* tetragonal Cs₂MgI₂Cl₂ (I4/mmm), -0.75% uniaxial strain parallel to [100]: r2SCAN+D3(BJ)-ATM static dielectric constant ε0 9.7
* monoclinic K₂PbHfSe₄ (P2/m): DFT-PBEsol (remark: doubtful) static dielectric constant ε0 29.7
* FrLiCdTeSe (C2221): DFT-r2SCAN static dielectric constant ε0 9.9
* monoclinic MnPS₃ (C2/m): PBEsol+U static dielectric constant ε0 9.3
* RbAcTe2 (P63/mmc): DFT-r2SCAN static dielectric constant ε0 10.7
* monoclinic Gd₂HfO₅ (C2/c): r2SCAN and HSE06 static dielectric constant ε0 20.4
* rhombohedral CsZnCdBO₃Cl₂ (R3): DFT-PBEsol static dielectric constant ε0 5.3
* monoclinic Bi₂Ti₂O₇ (C2/m): DFT-r2SCAN static dielectric constant ε0 24.6 [measured: Bi2Ti2O7 (Fd-3m): static permittivity = 104]
* Mg5S4Te (I-4m2), +2% biaxial strain in the (001) plane, other dimensions held: DFT-PBEsol static dielectric constant ε0 7.5
* LuSeCl (F-43m): DFT-PBEsol static dielectric constant ε0 18.7
* hexagonal ZnSe (P6₃mc): DFT-PBEsol (remark: doubtful) static dielectric constant ε0 10.2 [measured: ZnSe (F-43m): static permittivity = 9.2 (300 K)]
* orthoferrite TbFeO₃: PBE+D3 static dielectric constant ε0 49.7 [measured: static permittivity = 20.5 (orthorhombic perovskite, single crystal, along a, 300 K, infrared reflectivity fit)]
* half-Heusler YAuSn (F-43m): DFT-r2SCAN static dielectric constant ε0 20.4
* rhombohedral RbIO₃ (R3m): DFT-PBEsol static dielectric constant ε0 8.6
* monoclinic ordered Ba₀.₅Sr₁.₅SnTe₃ (Cm): DFT-PBEsol (remark: doubtful) static dielectric constant ε0 24.8
* rhombohedral Lu₂ZnTiO₆ (R3̄), at the lattice parameters of La₂ZnTiO₆: DFT-PBEsol static dielectric constant ε0 41.8